Simulation summary

DFT (r2SCAN) run on YNb2O6 (C2/m) finished: formation energy = -3.14 eV per atom
r2SCAN+rVV10 shifted to the HSE06 gap run on copper antimony disulphide (P-1, no. 2) finished: RI (long-wavelength limit) = 3.27, high-frequency relative permittivity = 10.7, n(589 nm) = 4.12, long-wavelength Δn = 0.859, birefringence value (Δn) at λ = 589 nm = 1.980, threshold energy for direct absorption of 1 per micrometer = 1.38 eV
HSE06+D3 run on tungsten(IV) selenide (P63/mmc, no. 194) finished: calculated smallest direct band-gap energy Eg,dir = 2.12 eV, calculated band-gap energy (incl. SOC) = 1.13 eV, crystal density = 10.00 g/cc, ΔE vs. competing phases = -637 meV per atom; vs experiment: smallest direct gap = 1.69 eV (0 K, reflectance of the A exciton), band gap = 1.2 eV (2H), density = 9 g/cm³ (hexagonal)
r2SCAN+rVV10 run on YScBiTe (R3m) finished: shortest Sc–Bi bond length = 2.92 Å, shortest Sc–Te bond length = 3.02 Å, shortest Y–Bi bond length = 3.12 Å
DFT (r2SCAN) run on KIn3O2F6 (P-3m1) finished: energy above the convex hull = 74 meV per atom, crystal binding energy relative to isolated atoms = 4.13 eV per atom, crystal density = 4.10 g/cc
PET-OMAD-S (machine-learned potential) run on HfWGe2Si2 (P4mm, no. 99) finished: frequency of the lowest Γ-point optical mode (negative values denote imaginary frequencies) = 110.8 1/cm
r2SCAN with spin–orbit coupling run on Sr6TeSe2S3 (C2/m, no. 12), electrons as charge carriers finished: (PF/τ)_max (300 K) = 10 ×10¹⁰ W/(m K² s), (PF/τ)_max (600 K) = 29 ×10¹⁰ W/(m K² s), (PF/τ)_max (900 K) = 48 ×10¹⁰ W/(m K² s)
DFT (r2SCAN) run on YSc2AlS6 (R3, no. 146) finished: stiffness matrix element C11 = 137 GPa, stiffness matrix element C12 = 69.4 GPa, stiffness matrix element C13 = 61.4 GPa, stiffness matrix element C33 = 132 GPa, stiffness matrix element C44 = 43.8 GPa, stiffness matrix element C14 = -3.3 GPa
DFT (r2SCAN) run on Ca3CuIn3Si2 (P31m, no. 157), neutral silicon-on-indium antisite defect, relative to the pure elements, supercell of 27 atoms finished: E_f = 0.73 eV
DFT (r2SCAN) run on TiVMo6 (P4/mmm, no. 123) (remark: metallic, and in good metals electrons carry most of the heat) finished: electronic heat conductivity λe at 300 K by the Wiedemann–Franz–Lorenz law = 120 W/m-K, bulk modulus divided by modulus of rigidity = 2.61, longitudinal sound velocity = 6.33 km s⁻¹, transverse sound velocity = 3.19 km s⁻¹, mean acoustic wave velocity = 3.58 km s⁻¹, Debye temperature θD = 429 K, minimum phonon thermal conductivity = 1.1 W/m-K
DFT (r2SCAN) run on BaPd4Si12 (Im-3, no. 204) finished: barium 5d density of states at the Fermi energy per eV per barium atom = 0.30, palladium 4d density of states at the Fermi energy per eV per palladium atom = 0.11, silicon 3p density of states at the Fermi energy per eV per silicon atom = 0.56
r2SCAN+rVV10 run on C8H12Br2Se (C2/c, no. 15) finished: hole effective mass at 9° from the normal to the bc plane = 1.0 m_0, m* of holes at 9° from the c-axis = 1.6 m_0, effective hole mass parallel to b = 1.7 m_0